[r2SCAN] Eu3AuO6 (P-1): volume = 14.3 Å³/atom; vs observed: volume = 14.30 Å³/atom (diffraction)
[HSE06] Rb2Pt3TiI6Cl6 (P-1): calculated band gap = 1.51 eV
[r2SCAN] Hf2ZrC2 (R-3m): bare plasma frequency ω_pl = 3.55 eV, rms Fermi velocity ⟨v_F²⟩^(1/2) = 3.83 ×10⁵ m/s, product of electrical resistivity ρ and carrier mean free path λ = 16.5 ×10⁻¹⁶ Ω m², smallest principal plasma frequency = 3.04 eV, maximum plasma energy ħω_p = 3.78 eV, ρ × λ (best axis) = 14.6 ×10⁻¹⁶ Ω m²
[HSE06] diamond cubic Si (Fd-3m), S on Si's site next to interstitial Ni: E_bind (energy released on pairing) for E_F at the VBM = 0.14 eV, E_bind (energy released on pairing) for E_F at midgap = 0.23 eV, E_bind (energy released on pairing) for neutral defects = 0.56 eV
[r2SCAN] GaPO2S2 (C2): maximum Pockels coefficient r_max = 3.39 pm/V, max. electro-optic FOM (n³r) = 22.8 pm/V, maximum electro-optic figure of merit n³r/ε (ε along the field) = 3.44 pm/V
[r2SCAN] Zr2BS (R-3m): zirconium 4d occupation number per atom = 2.9, band center ε_4d − E_F of occupied Zr states = -3.07 eV, boron 2p occupation number per atom = 2.6, band center ε_2p − E_F of occupied B states = -2.09 eV, sulfur 3p occupation number per atom = 4.6, band center ε_3p − E_F of occupied S states = -5.17 eV
[r2SCAN shifted to the HSE06 gap] scheelite-type SrCrO4: direct absorption onset at α = 1 μm⁻¹ = 3.99 eV, calculated absorption threshold measured from the band-gap energy = 0.14 eV, direct absorption onset at α = 10 μm⁻¹ = 4.20 eV, direct optical absorption coefficient α at λ = 589 nm = 0.00 per μm, ideal solar cell efficiency for a 0.5 μm thick absorber with direct absorption only = 0.0 %
[r2SCAN] LaCu5Au7 (Imm2): reflectivity at 450 nm = 51 %, reflectivity at 550 nm = 59 %, reflectivity at 633 nm = 68 %, reflectivity at 650 nm = 69 %
[r2SCAN] Nb3TaCo4 (P4/mmm): elastic Debye temperature θ_D = 410.2 K
[r2SCAN] Rb2Sr(CO3)2 (R-3m): average net Bader charge per Rb atom = 0.87 e, average net Bader charge per Sr atom = 1.69 e, average net Bader charge per C atom = 2.35 e, average net Bader charge per O atom = -1.35 e
[r2SCAN] IrZn15 (P-6m2): Im ε_inter at ħω = 3 eV = 21, Im ε_inter at ħω = 5 eV = 4.3
[r2SCAN+rVV10] Ta2B(101) deposited on ScAlN2(100) [wurtzite (11-20)] (remark: this method failed a lab check: work of separation): ideal work of separation = 2.93 J/m2